Crystal	Space group	Case	Functional	Remark	Result	observed
Mg4Sb2S	I-4m2, #119	-	HSE06	-	computed smallest valence-to-conduction band separation at the same k-point 1.89 eV	-
LiCu2NbS4	P-42m, #111	-	r2SCAN	-	net magnetic moment μ 0.00 μB per atom	-
rock-salt lead monosulfide	-	-1.5% (001) biaxial strain	r2SCAN	-	computed electronic band gap 0.59 eV	unstrained PbS (NaCl type, Fm-3m): band gap = 0.42 eV
ordered Mg0.75Hg0.25	P63/mmc, #194	-	r2SCAN	-	atomic volume 20.7 A^3/atom	volume = 22.16 Å³/atom (diffraction)
PrFe2B6	Immm	-	PBE	4f moments left out	net magnetic moment μ 0.00 μB per atom	-
KMnGaAs2	I-4m2, #119	double counting: following, kelvin: 600	PBEsol+DMFT at 600 K, paramagnetic	-	paramagnetic DMFT band gap 0.0 eV; largest long-lived local moment along one axis in paramagnetic DMFT 4.5 Bohr magnetons; largest equal-time local moment along one axis in DMFT 4.58 Bohr magnetons	-
Sc3B2N3	Cmmm, #65	-	r2SCAN	-	atomic volume 10.2 A^3/atom	-
KTl3Cl4	Im-3m, #229	-	r2SCAN+rVV10	-	density ρ 6.10 g cm⁻³; formation energy ΔE_cp relative to the most competing phases 9 meV/atom; cohesive energy per atom 3.13 eV per atom	-